First-principles data

Q: What does r2SCAN+rVV10 give for Y4SiTeSe2 [No. 10]?
A: The bulk modulus is 74 GPa.

Task: estimate the r²SCAN result for Tl2NpF6 [No. 15].
Answer: bulk modulus 41 GPa

Q: What does GGA-PBEsol give for Ta4V3 [No. 191]?
A: The bulk modulus is 206 GPa.

Q: What does r2SCAN+rVV10 give for La2C2F [C2/c]?
A: The bulk modulus is 54 GPa.

Q: What does GAM give for Ga3AlAs3Sb [No. 160]?
A: The bulk modulus is 50 GPa.

Task: estimate the r²SCAN result for SrLa2Rh4As4 [No. 47].
Answer: bulk modulus 103 GPa

Q: What does r²SCAN give for Sc3V11C12 [No. 2]?
A: The bulk modulus is 202 GPa.

Task: estimate the r²SCAN result for Ba2Zn3In2 [No. 12].
Answer: bulk modulus 35 GPa

Q: What does r2SCAN+rVV10 give for La5Se5S2 [No. 12]?
A: The bulk modulus is 65 GPa.

Task: estimate the r²SCAN result for Cr5Rh6As [No. 71].
Answer: bulk modulus 195 GPa

Task: estimate the GGA-PBEsol result for MgZn4S3Te2 [No. 119].
Answer: bulk modulus 61 GPa

Task: estimate the r²SCAN result for B6P3BiSb2 [No. 156].
Answer: bulk modulus 122 GPa

Task: estimate the r²SCAN result for Y6Ge2PSe3 [No. 12].
Answer: bulk modulus 76 GPa

Task: estimate the MACE-MPA-0 (machine-learned potential) result for Sr5CaSe6 [P-62m].
Answer: bulk modulus 40 GPa

Q: What does r2SCAN+rVV10 give for Y2SnSe4 [No. 12]?
A: The bulk modulus is 46 GPa.

Q: What does r²SCAN give for MgCdRh8Zn4Si2 [I4/mmm]?
A: The bulk modulus is 192 GPa.

Task: estimate the r2SCAN+rVV10 result for La4SbP2Se [No. 10].
Answer: bulk modulus 72 GPa

Task: estimate the r²SCAN result for Fe3TcO8 [C2].
Answer: bulk modulus 75 GPa

Q: What does r²SCAN give for vanadium nitride [No. 194]?
A: The bulk modulus is 219 GPa.
In the lab, VN (Fm-3m) shows a bulk modulus of 267.7 GPa (film, from elastic constants measured by line-focus acoustic microscopy).

Q: What does HSE06+D3 give for mullite-type PbAlO(BO3)?
A: The bulk modulus is 96 GPa.

Q: What does r²SCAN give for CrPt [No. 51] (remark: not the ground state; doubtful)?
A: The bulk modulus is 289 GPa.

Task: estimate the r2SCAN+rVV10 result for Ge3Te2Se [No. 156].
Answer: bulk modulus 39 GPa

Q: What does r²SCAN give for CaYPd2Al4 [No. 38]?
A: The bulk modulus is 78 GPa.

Q: What does r²SCAN give for Y3CoIn3Ge2 [P-62m]?
A: The bulk modulus is 81 GPa.

Task: estimate the PET-OMat-S (machine-learned potential) result for Co2ZnGa [No. 139].
Answer: bulk modulus 135 GPa

Task: estimate the HSE result for BaSrAu2P2 [No. 164].
Answer: bulk modulus 65 GPa

Q: What does r²SCAN give for vanadium pentoxide [No. 55]?
A: The bulk modulus is 36 GPa.
In the lab, V2O5 (Pmmn) shows a bulk modulus of 50 GPa.

Q: What does r²SCAN give for Sc6Pd5 [Immm]?
A: The bulk modulus is 101 GPa.

Task: estimate the PET-OMAD-S (machine-learned potential) result for Al6N5P [R3].
Answer: bulk modulus 164 GPa

Task: estimate the r²SCAN result for Y4ScIn5 [No. 123].
Answer: bulk modulus 63 GPa

Task: estimate the vdW-DF2 result for AlB2-type ZrB2 [P6/mmm].
Answer: bulk modulus 217 GPa
In the lab, it shows a bulk modulus of 240.1 GPa (single crystal, 300 K, rectangular parallelepiped resonance).

Q: What does PET-OMAD-S (machine-learned potential) give for B2 MoW [Pm-3m] (1 + 1 superlattice)?
A: The bulk modulus is 279 GPa.